EuSnN2 [P3m1], +1.6% biaxial strain in the (0001) plane by PBE → magnetization M 1.64 Bohr magnetons per atom
LiThMnSi2 [P42/mmc] by r2SCAN → ρ 6.48 g/cm3, E_hull (compound itself excluded from the hull) -5 meV atom⁻¹, E_coh 4.59 eV atom⁻¹, density of states at the Fermi level 0.28 per eV per atom
RbV2HS2 [P4/mmm] by r2SCAN+rVV10 → theoretical band-gap energy 0.30 eV
Li3TaO4 [C2/m] by r2SCAN → mean atomic volume 9.3 Å^3/atom; vs lab value: Li3TaO4 (C2/c): volume = 9.39 Å³/atom (diffraction)
Cu2MgO4 [P-1], element: Li by r2SCAN → average Li binding energy at interstitial sites 3.72 eV atom⁻¹, average lithium insertion voltage 3.72 V, relative volume change on filling with lithium -2.2 %, ΔE vs. competing phases (Li-filled host) 18 meV atom⁻¹, V_avg for Li intercalation 3.72 V
RuCuTi2 [P4/mmm] by PBEsol → mean atomic volume 14.0 Å^3/atom
rock-salt LiF, at 12 GPa by HSE06 → theoretical minimum direct band gap 12.92 eV; vs lab value: LiF (Fm-3m) at ambient pressure: band gap = 13.6 eV (direct, at zone centre)
ordered Hf0.75Zr0.25P [P3m1] by r2SCAN → mean atomic volume 18.1 Å^3/atom
NbMoCN [P3m1] by PET-OMat-S (machine-learned potential) → lowest q = 0 optical phonon frequency ν_opt (minus sign if imaginary) 144.0 cm^-1
HfMnAs2 [Pnnm] by r2SCAN → magnetization M 1.07 Bohr magnetons per atom
PbTa2S4 [R-3m] by r2SCAN, from the Fermi surface → mean plasma energy ħω_p 4.09 eV
ZB GaAs, at 2 GPa by PBEsol → incompressibility 79 GPa; vs lab value: GaAs (F-43m) at ambient pressure: bulk modulus = 74.8 GPa (single crystal, 300 K, from single-crystal elastic constants)
NaOs3O9 [P4/mmm] by r2SCAN → mean atomic volume 12.3 Å^3/atom
YAlO3 [Pnma] by r2SCAN → ρ 5.35 g/cm3, E_coh 6.89 eV atom⁻¹; vs lab value: density = 5.35 g/cm³ (perovskite, from unit-cell volume)
TlAg3Se2 [C2/m], -0.8% biaxial strain in the (001) plane by r2SCAN → d_max from Se to its first coordination shell 2.766 Å, lattice strain Δd/d0 of the (001) planes 1.247 %
K2Ta2WO9 [P3m1] by r2SCAN → magnetization M 0.00 Bohr magnetons per atom
tetragonal BaO2 [I4/mmm] by r2SCAN → theoretical band-gap energy 2.74 eV
TiNiSi [F-43m] by WC → harmonic average of the effective mass of holes over crystal directions 1.143 m_0
RbY2SbS5 [Cmc21] by r2SCAN+rVV10 → mean atomic volume 25.9 Å^3/atom
NaAu3S2 [Cccm] by r2SCAN+rVV10 → magnetization M 0.00 Bohr magnetons per atom
InAlSb2 [P-4m2], +2.4% uniaxial strain along [001] by PBE+D4 → mean atomic volume 32.1 Å^3/atom
ordered In0.5Al0.5P [P3m1] by MACE-MPA-0 (machine-learned potential) → mean atomic volume 23.6 Å^3/atom
TaSiB2 [R-3m] by PBEsol → mean atomic volume 11.0 Å^3/atom
ordered Ga0.5In0.5Sb [C222] by SevenNet-l3i5 (machine-learned potential) → heat of formation 0.02 eV atom⁻¹
Mn2Se3 [P63/mmc] by r2SCAN → ρ 5.32 g/cm3, E_hull (compound itself excluded from the hull) 61 meV atom⁻¹, E_coh 3.53 eV atom⁻¹
CsAgBr2 [Cmcm] by r2SCAN → mean atomic volume 34.4 Å^3/atom; vs lab value: volume = 33.86 Å³/atom (diffraction)
BaMgSi [P213] by r2SCAN → theoretical band-gap energy 0.78 eV
vacancy-ordered double perovskite Cs2ZrBr6 [Fm-3m] by r2SCAN → ρ 4.18 g/cm3, E_hull (compound itself excluded from the hull) -98 meV atom⁻¹, E_coh 3.60 eV atom⁻¹
NaV2Br2Cl4 [Pnn2] by r2SCAN → theoretical band-gap energy 0.00 eV
Li2BeF4 [Fddd] by r2SCAN → high-frequency dielectric constant 1.90
TlTaS2 [P-6m2] by r2SCAN, from the optical spectrum → free-carrier plasma frequency ωp 4.16 eV
Ag3VO4 [I-42d] by HSE06 → theoretical band-gap energy 2.05 eV